{"compound": "B2 MgAg", "space_group": "Pm-3m", "method": "DFT-PBEsol", "average volume per atom [Å^3/atom]": 17.7, "experiment": "volume = 18.00 Å³/atom (diffraction)"}
{"compound": "fluorite-type PtSn2", "method": "PBEsol+SOC", "mean density of states in a window of roughly ±0.2 eV centred on EF [states/eV per atom]": 0.372, "⟨vF⟩ [10⁵ m/s]": 8.223}
{"compound": "magnesium germanium nitride", "space_group": "I-42d, tetragonal", "method": "DFT (r2SCAN)", "mass density [g/cm³]": 4.39, "experiment": "MgGeN2 (Pna21): density = 4.41 g/cm³ (X-ray density, X-ray powder diffraction)"}
{"compound": "PrMgZn2", "space_group": "Fm-3m, cubic", "method": "DFT-PBE", "mass density [g/cm³]": 5.68, "E_hull (compound itself excluded from the hull) [meV per atom]": -59, "D(EF) [per eV per atom]": 0.41}
{"compound": "K3Ni2O4", "space_group": "Cmcm, orthorhombic", "method": "DFT (r2SCAN)", "maximum local magnetic moment [Bohr magnetons]": 0.36, "Js [T]": 0.08, "absolute value of the spin polarization at EF [%]": 100, "energy gain of the FM state over the most stable alternative spin configuration [meV per magnetic atom]": 0.0}
{"compound": "HfZrGe", "space_group": "I4/mmm, tetragonal", "method": "DFT (r2SCAN)", "ΔHf [eV per atom]": -0.68}
{"compound": "θ-Al2Cu", "space_group": "I4/mcm, tetragonal", "system": "at 1.5 GPa", "method": "DFT-PBEsol", "unit-cell parameter a [Å]": 5.970, "lattice parameter c [Å]": 4.810, "mass density [g/cm³]": 4.553, "avg. NN distance rNN [Å]": 2.500, "shortest center-to-vertex distance in the Cu coordination polyhedron [Å]": 2.405, "longest Cu bond length in the first coordination shell [Å]": 2.547, "experiment": "Al2Cu (θ, I4/mcm) at ambient pressure: density = 4.36 g/cm³; Al2Cu (θ, I4/mcm) at ambient pressure: a = 6.06, c = 4.87 Å"}
{"compound": "RbCoBr3", "space_group": "P63/mmc", "method": "r²SCAN+rVV10", "calculated Eg (direct) [eV]": 1.25}
{"compound": "HfSiC2", "space_group": "P3m1, trigonal", "method": "DFT-PBE", "average volume per atom [Å^3/atom]": 13.4}
{"compound": "zinc-blende gallium antimonide", "space_group": "F-43m, cubic", "method": "DFT-PBEsol", "Vickers hardness (empirical model) [GPa]": 4.648, "vL (polycrystal) [km/s]": 4.083, "polycrystalline shear wave velocity [km/s]": 2.351, "Debye temperature from elastic constants [K]": 254.3, "experiment": "hardness = 4.41 GPa (zincblende), longitudinal speed of sound = 4.3 km/s, transverse speed of sound = 2.52 km/s, Debye temperature = 265 K (bulk value)"}
{"compound": "tricobalt tetrasulfide", "space_group": "I41/amd, tetragonal", "system": "neutral oxygen in an interstitial position, 28-atom cell", "method": "DFT-PBEsol", "mean density of states in a window of roughly ±0.4 eV centred on EF [states/eV per atom]": 0.570}
{"compound": "TaRuCo2", "space_group": "P4/mmm", "method": "SevenNet-l3i5 (machine-learned potential)", "average volume per atom [Å^3/atom]": 13.2}
{"compound": "Hf3Zr3N", "space_group": "P31m", "method": "DFT-PBEsol", "average volume per atom [Å^3/atom]": 19.5}
{"compound": "PbTaS2", "space_group": "P63/mmc", "method": "phonons alone in PBEsol, at 300 K", "electron mean free path λ (300 K) [nm]": 15.0}
{"compound": "ordered Ti0.5Hf0.5C", "space_group": "I41/amd, tetragonal", "method": "PET-OMAD-S (machine-learned potential)", "arithmetic mean of the Voigt and Reuss shear moduli [GPa]": 157.9, "Hill-averaged Young's modulus [GPa]": 392.1, "elastic tensor component C11 [GPa]": 527.1, "elastic tensor component C12 [GPa]": 112.1, "elastic tensor component C13 [GPa]": 115.9, "elastic tensor component C33 [GPa]": 536.4}
{"compound": "ordered KSn0.5Ge0.5Sb", "space_group": "R3m, rhombohedral", "method": "r²SCAN+rVV10", "me* [m0]": 0.12}
{"compound": "nickel germanate", "space_group": "I41/amd, tetragonal", "method": "DFT-PBEsol", "maximum local spin moment [Bohr magnetons]": 1.544, "experiment": "Ni2GeO4 (cubic, Fd-3m): ordered moment = 2.2 μB (for Ni, 4.2 K)"}
{"compound": "La6UO12", "space_group": "R-3, rhombohedral", "method": "DFT (r2SCAN)", "bulk modulus K [GPa]": 127}
{"compound": "Bi2FeCrO6", "space_group": "R3", "method": "r²SCAN+rVV10", "maximum local magnetic moment [Bohr magnetons]": 3.81, "Js [T]": 0.19, "energy gain of the FM state over the most stable alternative spin configuration [meV per magnetic atom]": -62}
{"compound": "NaPrFe2O5", "space_group": "P212121, orthorhombic", "method": "a study of an altermagnet's splitting in HSE06 (with r²SCAN's k-mesh correction)", "remark": "from a coarse k-mesh", "average altermagnetic spin splitting (HSE06) [eV]": 0.014}
{"compound": "Li2CrCl4", "space_group": "Cmmm, orthorhombic", "method": "r²SCAN+rVV10", "maximum local magnetic moment [Bohr magnetons]": 3.43, "Js [T]": 0.00, "energy gain of the FM state over the most stable alternative spin configuration [meV per magnetic atom]": -18}
{"compound": "hP12-tungsten diboride", "method": "DFT-PBEsol", "remark": "doubtful: the average over energy may be far from the value at the Fermi level itself, and can even change the other way", "mean density of states in a window of roughly ±0.4 eV centred on EF [states/eV per atom]": 0.272}
{"compound": "Ta2VN3", "space_group": "P-62m", "method": "DFT-PBEsol", "remark": "doubtful", "electron-phonon coupling constant λ": 0.227}
{"compound": "LaRePdH9", "space_group": "P-6m2, hexagonal", "method": "DFT-PBEsol", "ΔHf [eV per atom]": -0.25}